Simulation summary

* Ba2Mg(BO3)2 (R-3m): DFT (r2SCAN) VB1–VB2 splitting 0.21 eV
* L12 La3In: DFT (r2SCAN) La 5d partial density of states at the Fermi level per eV per La atom 1.17, La 4f partial density of states at the Fermi level per eV per La atom 0.12, In 5s partial density of states at the Fermi level per eV per In atom 0.007, In 5p partial density of states at the Fermi level per eV per In atom 0.62
* SrIrPtSn2 (P4/nmm): DFT (r2SCAN) density 10.3 g/cm³
* SrMgSn2Al (I-4m2): DFT (r2SCAN) N(E) within ~0.2 eV of E_F 0.314 states/eV per atom, unscreened plasma energy averaged over polarisation directions 4.240 eV, ω_p (basal plane) 3.217 eV, ω_p ∥ c 5.764 eV, directionally averaged resistivity–mean free path product 22.75 10⁻¹⁶ Ω m², ab-plane ρ × λ 35.11 10⁻¹⁶ Ω m²
* La3Ru2Cu (P4/mmm): DFT (r2SCAN) shear elastic modulus 18.9 GPa, modulus of elasticity in tension 52.4 GPa, Poisson's coefficient ν 0.38, density 8.20 g/cm³, incompressibility K 75.8 GPa, universal anisotropy index (5G_V/G_R + K_V/K_R − 6) 2.4
* K2PtAs2 (Cmcm): r²SCAN + SOC (remark: The undoped crystal's own electrons and holes change the coefficient by 10 μV/K or more up to 10¹⁸ per cm³ at 300 K, up to 10²⁰ at 600 K and up to 10²⁰ at 900 K, and the second set's often at heavier doping and lower temperature too. Those values hang on the gap, and on giving electrons and holes the same relaxation time. r2SCAN usually makes a gap too narrow. HSE06 gives these bands a gap of 0.86 eV) ratio of c-axis electrical conductivity to relaxation time at 300 K without doping 0.042 ×10¹⁸ per Ω m s, ratio of c-axis electrical conductivity to relaxation time at 600 K without doping 2.5 ×10¹⁸ per Ω m s, ratio of c-axis electrical conductivity to relaxation time at 900 K without doping 10 ×10¹⁸ per Ω m s
* Cs2PBr5 (I4mm): r²SCAN+rVV10 shifted to the HSE06 gap refractive index n (λ → ∞) 1.98, high-frequency dielectric constant 3.91, RI at 589 nm 2.09, long-wavelength refractive-index anisotropy 0.244, optical birefringence at 589 nm 0.332, Abbe number V_d 10
* HfTiZnIn (P4mm): DFT-LDA formation energy from the elements -0.2 eV per atom
* NiO (Fm-3m): HSEsol formation energy from the elements -1.5 eV per atom [experimental value: formation enthalpy = -239.7 kJ/mol, or -1.242 eV/atom (298 K, Kubaschewski thermochemical tables)]
* K2CoF2Br2 (C2/m), +2% biaxial strain in the (001) plane: DFT (PBEsol) lowest optical-branch frequency at the BZ center (negative for an imaginary mode) 61.38 1/cm
* YInO3 (Pnma), +1.5% biaxial strain in the (001) plane: DFT (PBEsol) average volume per atom 13 Å³/atom [experimental value: unstrained YInO3 (P63cm): volume = 13.86 Å³/atom (diffraction)]
* Ge6SnTe8 (R-3), +1.5% shear strain between [11-20] and [0001]: r²SCAN0 theoretical direct band gap 1.151 eV
* BaSr2AsN (P4/mmm): r²SCAN+rVV10 occupation n_2p per N atom 4.9, normalized first moment of the occupied N 2p projected density of states about E_F -1.63 eV
* CrSbTe (P213): r²SCAN shifted to the HSE06 gap refractive index n (λ → ∞) 4.19, high-frequency dielectric constant 17.5, RI at 589 nm 4.96, photon energy at which the direct absorption coefficient reaches 1 μm⁻¹ 1.08 eV, theoretical blueshift of the absorption onset from the bandgap 0.32 eV, photon energy at which the direct absorption coefficient reaches 10 μm⁻¹ 1.53 eV
* ordered Ca2AsBr0.25Cl0.25I0.5 (P2/m): PET-OMat-S (machine-learned potential) transverse acoustic velocity v_T in polycrystalline form 2.262 km s⁻¹, Debye temperature Θ_D from the average sound velocity 241.3 K
* glassy Ge–O (33.3 at.% Ge and 66.7 at.% O), point defect Ir_Ge: hybrid DFT (HSE06) (remark: this method missed its lab check; a learned potential made the glass; often inside a band) 1σ site-to-site variation in the vertical trap level above E_V, charge state change -1 to -2 0.54 eV
* CaY2Se4(110) surface (Imma), 5.8 Å film: HSEsol+SOC (remark: doubtful: it includes the strain energy of another functional's geometry) γ_surf 0.4 J/m^2
* Sr2AuP (P21/m), electrons in the conduction band: HSE06 + SOC maximum S²σ/τ at 300 K 7.8 ×10¹⁰ W/(m K² s), maximum S²σ/τ at 600 K 25 ×10¹⁰ W/(m K² s), maximum S²σ/τ at 900 K 46 ×10¹⁰ W/(m K² s)
* Sc4GeSe3 (I4/mmm): DFT (r2SCAN) electric field gradient V_zz at Ge -3.26 ×10²¹ V/m², asymmetry parameter of the electric field gradient at Ge 0.00, Ge quadrupolar coupling constant C_Q (absolute value) 15.5 MHz, position of the highest-frequency peak in the germanium NQR spectrum 2.58 MHz
* KLiAgI3 (P21/m): r²SCAN+rVV10 energy above the ground-state hull 34 meV/atom, atomization energy per atom 2.76 eV per atom, density 4.36 g/cm³, DFT+SOC formation energy -1.062 eV per atom
* calcium diiodide (Pnma): hybrid DFT (HSE06) theoretical direct band gap 4.810 eV, direction-averaged hole mass m_h (harmonic mean) 1.464 m₀
* In5NP4 (R3m), +1.5% uniaxial strain along [0001]: DFT (PBEsol) total energy per atom referenced to zero strain 1.835 meV/atom, σ (uniaxial, tension positive) 1.710 GPa
* Au5In6Sb4 (P1), neutral point defect V_Au (site 5 of 5), 30-atom cell, from the pure elements: DFT (PBEsol) formation energy 1.0 eV
* Mg6Cu16Si7 (Fm-3m): DFT (r2SCAN) (remark: metallic, and in good metals electrons carry most of the heat) electronic part of the thermal conductivity at 300 K derived from the electrical resistivity via the W–F law 63 W/m·K, ratio of bulk modulus to shear modulus 1.89, longitudinal wave speed c_L 6.00 km s⁻¹, S-wave velocity V_S 3.34 km s⁻¹, v_m 3.72 km s⁻¹, Θ_D 466 K, κ_L,min 1.3 W/m·K